First-principles data

RaAuSeF (P4/nmm), on the lattice of RaAuSF; DFT-PBEsol; calculated VBM–CBM gap: 0.28 eV
Al2Ga2Sb3As (P3m1); PET-OMat-S (machine-learned potential) (remark: without LO-TO splitting); highest Γ-point phonon frequency: 317 cm-1
V3S (I-42m); DFT-r2SCAN; V RMS displacement per axis at 0 K: 0.040 Å; S RMS displacement per axis at 0 K: 0.045 Å
Na2PaNpO6 (P2_1/c); DFT-r2SCAN; effective hole mass parallel to b: 4.8 mₑ; hole effective mass at 25° from the normal to the bc plane: 6.0 mₑ; hole effective mass along a direction 5° from [10−1]: 40 mₑ
TlNiO3(100) surface (Pnma), 5.3 Å film; DFT-HSE06; E_vac − E_CBM: 5.70 eV
ordered LaGe0.25Si0.75 (Pmm2), -1.5% biaxial strain in the (001) plane; DFT-r2SCAN; a: 3.965 Å; b: 4.542 Å; cell length c: 11.39 Å; calculated density: 5.767 g/cc; mean NN distance: 2.828 Å; smallest first-neighbour distance of lanthanum: 3.122 Å
NaRuBr6 (P42/m); r2SCAN+rVV10; E_above_hull: 23 meV/atom; cohesive energy per atom: 2.73 eV/atom; calculated density: 4.40 g/cc
BaCu2P4 (Fddd); HSE06 + spin-orbit coupling; conductivity-to-relaxation-time ratio (undoped, c direction, 300 K): 13 ×10¹⁸ per Ω m s; conductivity-to-relaxation-time ratio (undoped, c direction, 600 K): 15 ×10¹⁸ per Ω m s; conductivity-to-relaxation-time ratio (undoped, c direction, 900 K): 18 ×10¹⁸ per Ω m s
MgGa2Te4 (I-4), CB electrons; r2SCAN + spin-orbit coupling; maximum power factor per unit relaxation time (PF/τ) at 300 K: 9.2 ×10¹⁰ W/(m K² s); maximum power factor per unit relaxation time (PF/τ) at 600 K: 31 ×10¹⁰ W/(m K² s); maximum power factor per unit relaxation time (PF/τ) at 900 K: 54 ×10¹⁰ W/(m K² s)
C8H24Cl2N4 (P2_1/c); r2SCAN+rVV10; K/μ: 2.16; longitudinal sound velocity vL: 3.97 km/s; shear wave velocity: 2.12 km/s; Debye sound velocity vD: 2.37 km/s; TD: 346 K; κph,min: 1.1 W m⁻¹ K⁻¹
KInH2F4 (I422); DFT-PBEsol; softest optical mode frequency at q = 0 (negative if unstable): -45.39 cm-1; one-third of the trace of the high-frequency dielectric tensor: 2.736; n_avg (long-wavelength limit, mean over directions): 1.654; birefringence (ne − no): 0.006
Ti2TaMn (P4/mmm), substitutional zirconium impurity at the titanium site (Zr_{Ti}), 1 in 16; DFT-PBEsol; electronic DOS in a window of about ±0.4 eV centered on the Fermi energy: 1.093 states/eV per atom
Al9Si2O16(BO3) (Cm); DFT-r2SCAN (remark: signs depend on the cell's orientation); second-harmonic generation coefficient d33: 0.17 pm/V; second-harmonic generation coefficient d32: 0.12 pm/V; second-harmonic generation coefficient d12: 0.12 pm/V; second-harmonic generation coefficient d11: 0.06 pm/V; second-harmonic generation coefficient d31: -0.02 pm/V; second-harmonic generation coefficient d13: -0.02 pm/V
RbEuSiS4 (P2_12_12_1); r2SCAN+rVV10; distance between the nearest silicon and sulfur atoms: 2.10 Å; distance between the nearest europium and sulfur atoms: 2.84 Å; distance between the nearest rubidium and sulfur atoms: 3.30 Å
Sc2Pt2Ga3Al (Cm); DFT-r2SCAN; occupation n_4p per Ga atom: 2.4; occupied Ga 4p band center relative to the Fermi level: -3.42 eV; occupation n_3p per Al atom: 2.3; occupied Al 3p band center relative to the Fermi level: -3.54 eV
chalcopyrite AgInTe2; evGW@r2SCAN; calculated VBM–CBM gap: 0.89 eV [experimental value: band gap 0.96 eV]
amorphous SiO (atomic ratio Si:O = 33.3:66.7), substitutional lutetium impurity at the silicon site (Lu_{Si}), mean over sites; DFT-r2SCAN (remark: the same calculation in HSE06 failed its lab check; a learned potential made the glass); transition level ε(0/−1) measured from the VBM: 1.30 eV
6H-SiC (P6_3mc), vacancy on the silicon sublattice (V_{Si}), site 2b at 1/3 2/3 0.17, in the growth that favours it most; r2SCAN with HSE06 band edges; formation energy in the -4 charge state with the Fermi level at the valence band maximum: 17.55 eV
RhAgCu2 (Pmm2); DFT-PBEsol; K0: 175 GPa
BaMnRhO6 (P312), at 600 K; DFT-r2SCAN; κL along a: 3.3 W m⁻¹ K⁻¹; κ_lat (b axis): 3.3 W m⁻¹ K⁻¹; lattice part of the thermal conductivity along c: 1.5 W m⁻¹ K⁻¹
NaMnZrS3 (Cmcm); DFT-r2SCAN; mean Na Bader volume: 10.1 Å3; mean Mn Bader volume: 12.2 Å3; mean Zr Bader volume: 13.3 Å3; mean S Bader volume: 29.1 Å3
parascandolaite (KMgF3), CB electrons; HSE06 + spin-orbit coupling; Seebeck coefficient S at T = 300 K and doping concentration 1e+18 cm⁻³: -408 uV/K; Seebeck coefficient S at T = 300 K and doping concentration 1e+19 cm⁻³: -217 uV/K; Seebeck coefficient S at T = 300 K and doping concentration 1e+20 cm⁻³: -70 uV/K
InAlAsBi (P222_1), on the lattice of InAlAsSb; LC-ωPBE+SOC; calculated Eg^dir: 3.971 eV
K2BaOsO5 (Immm); DFT-r2SCAN; ΔE to next VB (same spin): 0.00 eV